DFT results

r2SCAN+U run on Ni3O2(BO3) (Pbam, No. 55) finished: principal component of the electric field gradient at the boron site = 2.74 ×10²¹ V/m², electric field gradient asymmetry η at the boron nucleus = 0.04, B NQCC (absolute value) = 2.69 MHz, highest NQR transition frequency for B = 1.35 MHz
r2SCAN+rVV10 with HSE06 band edges run on CuC2N3 (Cmcm), Mg on Cu's site, in equilibrium with the phases into which the crystal would decompose finished: E_f(q = 0, EF = E_VBM) = 2.31 eV, E_f(q = -1, EF = E_VBM) = 5.60 eV
r2SCAN+rVV10 run on ammonium tetrafluoroaluminate (P4_2/mbc, No. 135), (102) surface, top layer half a layer of F, then HF2, half a layer of F and 3 H, from the bulk band edges finished: VBM depth below vacuum = 9.32 eV
BLYP run on sodium magnesium fluoride (Pnma, No. 62) finished: formation energy = -3.39 eV/atom [experiment: formation enthalpy -1716 kJ/mol (298 K)]
r2SCAN run on UFeSi (Pnma) finished: shear modulus G = 53 GPa
r2SCAN+rVV10 shifted to the HSE06 gap run on InAlSe3 (P6_1, No. 169) finished: calculated absorption onset relative to the band gap = 0.19 eV, E_onset (direct absorption, α = 10/μm) = 3.23 eV, direct absorption coefficient at 589 nm = 0.00 per μm, ideal solar cell efficiency η (thickness L = 0.5 μm, direct absorption) = 6.8 %
r2SCAN run on a-Ni67Si33 (remark: a learned potential made the glass) finished: specific heat capacity in the harmonic approximation at 500 K = 0.491 kJ/(kg K), specific heat capacity in the harmonic approximation at 600 K = 0.497 kJ/(kg K)
r2SCAN run on BaGaPO (P3m1, No. 156) finished: one-dimensional r.m.s. amplitude of vibration of barium atoms at 298 K = 0.114 Å, one-dimensional r.m.s. amplitude of vibration of gallium atoms at 298 K = 0.094 Å, one-dimensional r.m.s. amplitude of vibration of phosphorus atoms at 298 K = 0.093 Å, one-dimensional r.m.s. amplitude of vibration of oxygen atoms at 298 K = 0.112 Å
r2SCAN run on Ru4Al3Si (R-3m, No. 166) finished: unscreened Drude plasma frequency ħω_p = 6.71 eV, unscreened plasma energy (minimum over polarisation directions) = 6.29 eV, energy of the lowest plasmon mode = 1.98 eV, extent of the optically clear region above the plasmon energy = 0.00 eV, localized surface plasmon resonance quality factor −ε1/ε2 at 633 nm = 0.11, fraction of incident sunlight absorbed by an opaque specimen = 36 %
r2SCAN run on NbH2 contact to BP(110) finished: interface energy per unit area = 1.16 J m⁻²
QSGW run on CuPN2 (I-42d), +1.6% biaxial strain in the (100) plane finished: calculated band gap = 3.90 eV
r2SCAN run on orthorhombic magnesium germanium nitride (Pna2_1, No. 33) finished: RMS atomic displacement (Mg, a axis, 298 K) = 0.070 Å, rms displacement of Mg along the b axis at 298 K = 0.067 Å, rms thermal displacement of Mg atoms parallel to c at 298 K = 0.074 Å, RMS atomic displacement (Ge, a axis, 298 K) = 0.054 Å, rms displacement of Ge along the b axis at 298 K = 0.055 Å, rms thermal displacement of Ge atoms parallel to c at 298 K = 0.055 Å
HSE06 run on URh2Si2 (Fmmm, No. 69), ε_biax = +1.5% in the (110) plane finished: calculated band gap = 0.00 eV
r2SCAN run on CuCoOS (P21/m) finished: maximum sphere-projected spin moment = 2.28 Bohr magnetons
r2SCAN+U run on NiTiAsO6 (P-31c) finished: energy above the ground-state hull = 169 meV/atom, crystal density = 5.08 g/cm³
r2SCAN with the coupling to phonons run on Sr2CaRh (Cmcm) finished: γ (r2SCAN, with SOC correction if any) = 7.03 mJ/(mol K²)
LDA run on Ba3In4O9 (R-3, No. 148) finished: volume = 15.0 Å³/atom
r2SCAN+rVV10 run on Cd3PI2Cl (Pm) finished: number of electrons in occupied 3p states per Cl atom = 5.7, chlorine 3p band centre (filled states only, valence band top at zero) = -3.48 eV
r2SCAN run on RaIn2F8 (C2/m, No. 12) finished: effective mass mn* for electrons 9° away from [10−1] = 0.41 m0, effective mass mn* for electrons 17° away from [101] = 0.48 m0, conduction-band effective mass along b = 0.49 m0
HSE06+BSE run on SrAcInO4 (I4mm, No. 107) finished: BSE refractive index at 589 nm = 2.152
HSE06 with spin–orbit coupling run on ZnTi(SO4)3 (R3c, No. 161), electron carriers finished: thermopower at 600 K for a doping level of 1e+18 cm⁻³ = -777 μV/K, thermopower at 600 K for a doping level of 1e+19 cm⁻³ = -579 μV/K, thermopower at 600 K for a doping level of 1e+20 cm⁻³ = -380 μV/K, thermopower at 600 K for a doping level of 1e+21 cm⁻³ = -180 μV/K
r2SCAN run on BaCa4Rh2 (Ima2, No. 46) finished: formation energy = -0.23 eV/atom
r2SCAN run on 4H-Au (P63/mmc), started as P63/mmc finished: crystal density = 18.62 g/cm³, mean NN distance = 2.888 Å, unit-cell edge length a = 2.888 Å, c lattice constant = 9.722 Å, shortest interatomic distance involving Au = 2.888 Å [experiment: Au (native gold, Fm-3m): density 19.3 g/cm³]
r2SCAN run on ScSbO3 (Pmmn, No. 59), (112) surface (remark: perhaps lowered by a distortion) finished: surface energy γ = 0.14 J m⁻²
PBEsol run on KNaPH (P3m1, No. 156) finished: conduction-band effective mass = 0.27 m0
PBEsol+D3(BJ) run on magnesium telluride (R3m, No. 160), ε_biax = -0.5% in the (0001) plane finished: volume = 32.0 Å³/atom [experiment: unstrained MgTe (P63mc): volume 33.00 Å³/atom (diffraction)]
r2SCAN+rVV10 run on TiS3 monolayer contacted by Ti(10-10) (remark: the sheet didn't stay whole) finished: ideal work of separation (unrelaxed) = 8.521 J m⁻², vertical separation dz at the interface = 1.152 Å, contact work function = 4.027 eV, vacuum-level shift ΔE_vac upon sheet adsorption = 0.764 eV
PBEsol with spin–orbit coupling run on Sc3As2Te (I4/mmm, No. 139) finished: TCR at 300 K = 0.37 % per K, resistivity ρ at T = 77 K = 2.8 μΩ cm, 8 nm wire resistivity at 300 K along the best of three axes = 38 μΩ cm, current-weighted average electron MFP ⟨ℓ⟩ at 300 K = 9.8 nm, τ_Drude (300 K) = 15 fs, electronic thermal conductivity from the Wiedemann–Franz law at 300 K = 35 W/(m K)
r2SCAN+U run on CuCrF6 (R-3, No. 148) finished: bulk modulus = 57 GPa
r2SCAN run on Fe2B (Fddd) finished: avg. Bader charge (Fe) = 0.35 e, avg. Bader charge (B) = -0.70 e
r2SCAN with spin–orbit coupling run on Cs2NbSBr5 (I4mm) finished: SOC-corrected r2SCAN band gap = 1.45 eV
r2SCAN run on ScTa2C3 (Immm) finished: crystal density = 10.77 g/cm³, energy relative to competing phases = -10 meV/atom, energy of cohesion = 7.96 eV/atom, electronic DOS g(EF) = 0.23 per eV per atom